Computed values

r2SCAN meta-GGA predicts that La2MgAg4Ga3 [P-4m2] has an average Bader volume per La atom of 24.0 Å³, an average Bader volume per Mg atom of 7.5 Å³, an average Bader volume per Ag atom of 25.2 Å³ and an average Bader volume per Ga atom of 20.3 Å³. r2SCAN50 gives neutral V_Ca in CaNi2P2O8 [R-3] (52 atoms per supercell) a computed largest energy gap near the Fermi level of 7.170 eV, a computed highest occupied to lowest unoccupied eigenvalue gap of 1.441 eV, a net spin magnetic moment per cell of 2 Bohr magnetons and a largest atomic spin magnetic moment of 1.840 Bohr magnetons. r2SCAN meta-GGA gives Er4Ni13C4 [Cmmm] a maximum ρλ over the transport axes of 29.8 ×10⁻¹⁶ Ω m². r2SCAN meta-GGA gives Ba5Ag4Zn [P4/mmm] an imaginary part of the interband dielectric function at 3 eV of 7.3 and an imaginary part of the interband dielectric function at 5 eV of 4.3. r2SCAN meta-GGA gives the (201) face of Pb5S2Br6 [C2/m] an E_ad (intact H2S, r2SCAN) of -0.37 eV. HSE06 hybrid DFT gives LiNaPb2Cl6 [R3] an E_form of -1.49 eV atom⁻¹. MVS gives Sn3HfO8 [C2/m] a computed E_g of 3.06 eV. DFT (PBEsol) predicts that Ca6Se3TeS2 [C2/m] has a static dielectric constant ε_0 of 12.7. BLYP gives CoCO3 [R-3c] a volume of 9.9 Å³ per atom. In the lab, it shows a volume of 9.37 Å³/atom (diffraction). r2SCAN meta-GGA gives Y6C3TeS2 [C2/m] a N_4d(E_F) of Y in states/(eV·Y atom) of 0.021, a N_2p(E_F) of C in states/(eV·C atom) of 0.010, a N_5s(E_F) of Te in states/(eV·Te atom) of 0.00, a N_5p(E_F) of Te in states/(eV·Te atom) of 0.022 and a N_3p(E_F) of S in states/(eV·S atom) of 0.004. r2SCAN+U predicts that CoMn3(PO4)4 [Pm] has a site-resolved magnetic moment (Co) of 2.98 Bohr magnetons. r2SCAN meta-GGA gives Ag5Au5Sn2 [C2/m] a mean Bader effective charge Q_B of Ag of 0.13 e, a mean Bader effective charge Q_B of Au of -0.40 e and a mean Bader effective charge Q_B of Sn of 0.66 e.